{"compound": "triclinic Sc11Nb3O24", "space_group": "P1, triclinic", "system": "Fe_{Sc}, on the 1a site, fractional coordinates 0.53, 0.28, 0.18", "method": "r2SCAN with HSE06 band edges", "remark": "further charges may be stable", "ZPL position for electron capture by a center of charge +1 [eV]": 3.24, "E_rel (e⁻ capture at q = +1) [eV]": 1.27, "mean phonon energy of the q → q − 1 electron-capture transition with q = +1 [meV]": 70, "Huang–Rhys factor (lower bound) for electron capture in the +1 charge state": 18.0, "classical energy barrier to non-radiative electron capture by the defect in charge state +1 [eV]": 0.77, "emission peak energy for radiative electron capture in charge state +1 [eV]": 1.98}
{"compound": "scheelite lutetium orthovanadate", "system": "under an applied pressure of 20 GPa", "method": "LDA", "computed band gap [eV]": 2.50, "observed": "LuVO4 (I41/amd) at ambient pressure: band gap 3.79 eV (normal-incidence reflectance maximum)"}
{"compound": "Sc2WRu5Si2", "space_group": "P4/mbm", "method": "r2SCAN", "CIE L*": 79, "redness (a*)": 1, "CIELAB b* (+ yellow, − blue)": 0.00, "C*": 2}
{"compound": "P21/c MoO2(10-1) on F-43m ZnTe(110)", "method": "r2SCAN+rVV10", "remark": "this method failed a lab check: work of separation", "work per unit area to separate the interface into two free surfaces [J/m^2]": 0.50}
{"compound": "interface of YLuO3 with Sr0.5Pb0.5Zr0.5Ge0.5O3, coherently strained to (001)-oriented YLuO3", "method": "a dielectric-dependent hybrid + spin-orbit coupling", "computed energy gap of the first layer [eV]": 6.357, "computed energy gap of the second layer [eV]": 4.603}
{"compound": "ZnB2SiO6", "space_group": "R-3", "method": "PBEsol", "me* [m0]": 0.69}
{"compound": "hexagonal ScNi3Ge2", "space_group": "P6_3/mmc, hexagonal", "method": "r2SCAN", "unscreened Drude plasma energy [eV]": 4.73, "minimum principal-axis bare plasma energy ħω_p,min [eV]": 2.75, "lowest plasmon energy ħω_pl [eV]": 17.45, "plasmonic quality factor −ε1/ε2 at 633 nm": 0.27, "αs (opaque sample) [%]": 39, "T_lum (film thickness 10 nm) [%]": 34}
{"compound": "monoclinic TlSmW2O8", "space_group": "C2/c, monoclinic", "system": "at 300 kelvin", "method": "r2SCAN", "a-axis lattice thermal conductivity [W m⁻¹ K⁻¹]": 1.9, "κL,b [W m⁻¹ K⁻¹]": 1.4, "lattice thermal conductivity κl in the c direction [W m⁻¹ K⁻¹]": 2.4}
{"compound": "Na4CoO4", "space_group": "P-1", "system": "(101) surface, ending in Na over NaO, from the bulk band edges", "method": "r2SCAN+U", "surface electron affinity χ [eV]": 2.11}
{"compound": "rhombohedral Mn2Co4Si(11-20) surface", "space_group": "R-3m, rhombohedral", "method": "r2SCAN", "work function Φ [eV]": 4.51}
{"compound": "monoclinic BaBiO3(20-1)/6H SiC(0001)A, coincidence cell 4", "method": "r2SCAN+rVV10 with HSE06 band edges", "valence band offset of the film with respect to the substrate [eV]": 0.544, "conduction band offset of the film with respect to the substrate [eV]": -1.78}
{"compound": "monoclinic AgBr5", "space_group": "P2_1/m, monoclinic", "method": "r2SCAN+rVV10", "hole density-of-states effective mass [m0]": 2.2, "effective density of states for holes at T = 300 K [per cm³]": 8.2e+19, "energy separation ΔE to the next valence band [eV]": 0.10}
{"compound": "tetragonal Ba2HfSe4", "space_group": "I4/mmm, tetragonal", "method": "PBEsol", "minimum optical phonon frequency ω_min at the Γ point (imaginary modes negative) [1/cm]": -31.95}
{"compound": "rhombohedral Cu3NbTe3Se", "space_group": "R3m, rhombohedral", "system": "conduction electrons", "method": "HSE06 + spin-orbit coupling", "Seebeck coefficient (1e+18 cm⁻³ doping, 900 K) [uV/K]": -732, "Seebeck coefficient (1e+19 cm⁻³ doping, 900 K) [uV/K]": -535, "Seebeck coefficient (1e+20 cm⁻³ doping, 900 K) [uV/K]": -338, "Seebeck coefficient (1e+21 cm⁻³ doping, 900 K) [uV/K]": -150}
{"compound": "Ni7IrPt4", "space_group": "P-3m1", "method": "r2SCAN", "plasma energy ħω_p [eV]": 5.46, "square root of the mean-square Fermi velocity [×10⁵ m/s]": 4.53, "ρ0λ product [×10⁻¹⁶ Ω m²]": 8.26, "minimum plasma energy ħω_p [eV]": 2.09, "ωp,max [eV]": 6.53, "ρ0λ along the best axis [×10⁻¹⁶ Ω m²]": 5.84}
{"compound": "NaZrPO5", "space_group": "C2/c", "method": "r2SCAN", "ρ_calc [g/cm3]": 3.647, "average nearest-neighbour interatomic distance [Å]": 1.737, "lattice parameter along the a axis [Å]": 6.946, "unit-cell edge length b [Å]": 8.746, "c-axis lattice parameter [Å]": 7.461, "conventional unit-cell parameter β [°]": 115.2}